Within SevenNet-0 (machine-learned potential), Ca4MgSr (P4/mmm) is found to have a lowest zone-centre optic mode frequency (negative when imaginary) of 45.26 cm⁻¹. Within r2SCAN+rVV10, a neutral Bi vacancy (6-fold site) in MnBi2S4 (C2/m) (28-atom cell) (remark: not the ground state) is found to have a total spin moment per cell of 17 Bohr magnetons and a maximum site-projected spin moment of 4.412 Bohr magnetons. CoP3 (Im-3) was studied in r2SCAN0, where its bulk modulus K equals 160 GPa. In the lab, it shows a bulk modulus of 152 GPa (skutterudite). Cu2S4SnZn (C2) was studied in DFT (LDA), where its mean atomic volume equals 19.2 Å^3/atom. In the lab, Cu2S4SnZn (I-4) shows a volume of 20.02 Å³/atom (293 K, diffraction). Bi2Te2O7 (C2/m) was studied in DFT-r2SCAN, where its 11 component of the elastic stiffness tensor in Voigt notation equals 141 GPa, its 12 component of the elastic stiffness tensor in Voigt notation equals 14.1 GPa, its 13 component of the elastic stiffness tensor in Voigt notation equals 46.3 GPa, its 22 component of the elastic stiffness tensor in Voigt notation equals 47.9 GPa, its 23 component of the elastic stiffness tensor in Voigt notation equals 8.4 GPa and its 33 component of the elastic stiffness tensor in Voigt notation equals 50.5 GPa. La8Pt2Rh3 (C2/m) was studied in DFT-r2SCAN, where its average partial charge on lanthanum by Bader partitioning equals 1.19 e, its average partial charge on rhodium by Bader partitioning equals -1.82 e and its average partial charge on platinum by Bader partitioning equals -2.05 e. Re(NH3)2O(OH)2·2H2O (C2) was studied in HSE06+D3, where its calculated direct gap Eg^dir equals 2.06 eV, its ρ_calc equals 3.47 g/cm^3 and its decomposition energy ΔEd (compound minus competing phases) equals 59 meV/atom. A vacant selenium site (VSe) in In2Se3TeZn (P1) (site 1a at 0.65 0.62 0.75) was studied in DFT-HSE06 (remark: further charges may be stable), where its transition level (0/2+) above Ev equals 0.41 eV and its transition level (0/2+) below Ec equals 1.24 eV. Li substituting for Pt in Pt2Al3 (P-3m1) (1 in 12) was studied in DFT-r2SCAN, where its cell length a equals 4.220 Å, its cell parameter along the c axis equals 5.182 Å, its mean distance between the dopant and its 11 nearest neighbours equals 2.706 Å and its per-atom volume change ΔV/V0 equals 0.295 %. Within DFT-r2SCAN, the (230) AsGaMg2N4 surface (Pmn21) is found to have a specific surface energy of 1.52 J/m². Within DFT-r2SCAN, Ba3Nb2O9Yb (P-3m1) is found to have a g(EF) of 0.41 per eV per atom. the (10-10) AgBiSr surface (P63/mmc) (outermost layer Ag (out of AgBi), subsurface Bi (out of AgBi) and 2 Sr) was studied in r2SCAN+rVV10, where its perpendicular relaxation of the outermost silver atoms away from the slab's central plane equals -0.30 Å. Ag2CdGeTe4 (I-4) (at 300 K) was studied in r2SCAN+rVV10, where its phonon frequency below which 50% of the heat is carried equals 18 cm⁻¹ and its phonon frequency below which 90% of the heat is carried equals 73 cm⁻¹. Cu2MgSiS4 (Pmn21) was studied in DFT-r2SCAN, where its maximum directional lattice thermal conductivity at 300 K from the Boltzmann transport equation with r2SCAN equals 5.33 W/(m K) and its κL(isotopically pure)/κL(natural) − 1 (r2SCAN, 300 K) equals 0.56 %. Within r2SCAN+rVV10, C16H13NO4S (P-1) is found to have an electron effective mass for density of states calculations of 4.5 m_0, a CB effective density of states at 300 K of 2.4e+20 cm⁻³, an energy of the next conduction band above the lowest one of 0.33 eV, a hole effective mass mh* of 9.0 m_0, a density of states effective mass of holes of 6.3 m_0 and an effective density of states in the valence band at 300 K of 4e+20 cm⁻³. Sr2AuBi2 (C2/m) was studied in r2SCAN+rVV10, where its average partial charge on strontium by Bader partitioning equals 1.38 e, its average partial charge on gold by Bader partitioning equals -0.97 e and its average partial charge on bismuth by Bader partitioning equals -0.90 e. Within DFT-r2SCAN, Hf2Ni4AlSi3 (P-4m2) is found to have a 11 component of the elastic stiffness tensor in Voigt notation of 271 GPa, a 12 component of the elastic stiffness tensor in Voigt notation of 111 GPa, a 13 component of the elastic stiffness tensor in Voigt notation of 170 GPa, a 33 component of the elastic stiffness tensor in Voigt notation of 211 GPa, a 44 component of the elastic stiffness tensor in Voigt notation of 91.9 GPa and a 66 component of the elastic stiffness tensor in Voigt notation of 89.4 GPa. Within DFT-r2SCAN, migration of the titanium interstitial in zinc-blende SZn (F-43m) (+1 charge state, unpaired electrons: 3) (remark: If the spin changes on the way, to 1 unpaired electrons, the barrier in r2SCAN could be as low as 1.22 eV; If the spin changes on the way, to 1 unpaired electrons, the barrier in HSE06 could be as low as 1.34 eV) is found to have a 3D migration barrier of 1.48 eV. Within DFT-r2SCAN, SrRh2GaSn (P4/nmm) is found to have an ε′(633 nm) of -4.8 and an imaginary dielectric function ε2(633 nm) of 16. Within r2SCAN+rVV10, Au3Sn (Pm-3m) is found to have a total magnetic moment per atom of 0.00 μ_B/atom. Li14Tc2N9 (P-3) was studied in DFT-HSE06, where its calculated band gap in one spin channel equals 2.48 eV. Within r2SCAN+rVV10, R-3m Bi4Se3(0001) on Fm-3m SrF2(111) is found to have a minimum interfacial distance of 3.48 Å and an interfacial dipole energy of -0.11 eV. Within DFT-r2SCAN, La2Rh2Sn (Immm) is found to have a number of 5s electrons per tin atom in filled states of 1.3, an EF-referenced center of mass of the occupied Sn 5s partial DOS of -7.80 eV, a number of 5p electrons per tin atom in filled states of 2.7 and an EF-referenced center of mass of the occupied Sn 5p partial DOS of -2.58 eV. Ag2ZnSiS4 (Pmn21) (+2% biaxial strain in the (001) plane, other dimensions held) was studied in SCAN+rVV10, where its calculated band-gap energy equals 1.63 eV. As measured, unstrained Ag2ZnSiS4 (Pc) has an optical gap of 3.28 eV (at an unstated temperature, by diffuse reflectance spectroscopy).